{"formula": "CaY2Ni4Ga2", "sg": "C2/m", "xc": "r2SCAN", "real dielectric function ε_1(633 nm)": -3.2, "imaginary part of the dielectric function at 633 nm": 15}
{"formula": "glassy In0.87Sn0.13Ox", "xc": "r2SCAN with HSE06's shift", "remark": "a learned potential made the glass", "refractive index at a wavelength of 633 nm": 2.153}
{"formula": "CsIn3", "sg": "I-4m2", "xc": "r2SCAN", "hole eff. mass (ab plane) [m₀]": 0.15, "c-axis hole effective mass [m₀]": 0.93}
{"formula": "SrMg5Bi4", "sg": "P-3m1", "xc": "r2SCAN+SOC", "remark": "The undoped crystal's own electrons and holes change the coefficient by 10 μV/K or more up to 10¹⁹ per cm³ at 300 K, up to 10²⁰ at 600 K and up to 10²⁰ at 900 K, and the second set's often at heavier doping and lower temperature too. Those values, of which some even have their sign reversed, hang on the gap, and on giving electrons and holes the same relaxation time. r2SCAN usually makes a gap too narrow. HSE06 gives these bands no gap", "σ/τ (undoped, 300 K) [×10¹⁸ per Ω m s]": 0.52, "σ/τ (undoped, 600 K) [×10¹⁸ per Ω m s]": 2.7, "σ/τ (undoped, 900 K) [×10¹⁸ per Ω m s]": 5.9}
{"formula": "Mg4W2O9", "sg": "C2/c", "xc": "r2SCAN+U", "mean onsite force constant of the magnesium atoms [N/m]": 164, "mean onsite force constant of the tungsten atoms [N/m]": 607, "mean onsite force constant of the oxygen atoms [N/m]": 229}
{"formula": "P-3m1 CaMg2Sb2(0001) on Fd-3m MgAl2O4(100)", "xc": "r2SCAN+rVV10 with HSE06 band edges", "valence band offset of CaMg2Sb2 with respect to MgAl2O4 [eV]": 4.84, "conduction band offset of CaMg2Sb2 with respect to MgAl2O4 [eV]": -1.26}
{"formula": "C10H7ClN4", "sg": "P-1", "xc": "r2SCAN+rVV10 shifted to the HSE06 gap", "E_onset (direct absorption, α = 1/μm) [eV]": 3.98, "calculated energy difference ΔE (absorption onset minus band gap) [eV]": 0.00, "E_onset (direct absorption, α = 10/μm) [eV]": 4.01, "linear absorption coefficient (direct transitions, 589 nm) [per μm]": 0.00, "maximum theoretical PV efficiency for a 0.5-micrometer-thick absorber (direct absorption only) [%]": 0.0}
{"formula": "SiP", "sg": "R3m", "xc": "HISS", "calculated electronic band gap [eV]": 1.1, "measured": "SiP (Cmc21): band gap = 1.71 eV"}
{"formula": "ordered K2.5Li0.5Bi", "sg": "P63/mmc", "xc": "r2SCAN+rVV10 shifted to the HSE06 gap", "static refractive index n(0)": 2.70, "high-frequency dielectric constant": 7.28, "RI at 589 nm": 3.51, "birefringence in the long-wavelength limit": 0.184, "birefringence Δn at 589 nm": 1.072, "E_onset (direct absorption, α = 1/μm) [eV]": 0.83}
{"formula": "GaCrMoO6", "sg": "P42nm", "case": "evaluated at temperature T = 600 K", "xc": "r2SCAN+U", "phonon frequency at 50% of cumulative κ_lat (grain size 100 nm) [cm-1]": 111, "phonon frequency at 90% of cumulative κ_lat (grain size 100 nm) [cm-1]": 276}
{"formula": "AcBi3S6", "sg": "P21/m", "case": "Eu_Bi defect, crystallographic site 2e, x/a = 0.81, y/b = 0.25, z/c = 0.52", "xc": "r2SCAN+rVV10 with HSE06 band edges", "ZPL position for hole capture by a center of charge -1 [eV]": 1.08, "E_rel (h⁺ capture at q = -1) [eV]": 0.20, "mean energy of the phonons coupled to hole capture by a centre of charge -1 [meV]": 26, "lower limit on the Huang–Rhys factor for hole capture by a center of charge -1": 7.6, "classical NMP hole-capture barrier (initial charge state -1) [eV]": 0.97, "PL peak position for radiative hole capture by the -1 charge state [eV]": 0.88}
{"formula": "K2NaGaP2", "sg": "Ibam", "xc": "r2SCAN+rVV10", "mean phonon frequency ⟨ω⟩ for K atoms [cm-1]": 110, "mean phonon frequency ⟨ω⟩ for Na atoms [cm-1]": 186, "mean phonon frequency ⟨ω⟩ for Ga atoms [cm-1]": 159, "mean phonon frequency ⟨ω⟩ for P atoms [cm-1]": 224}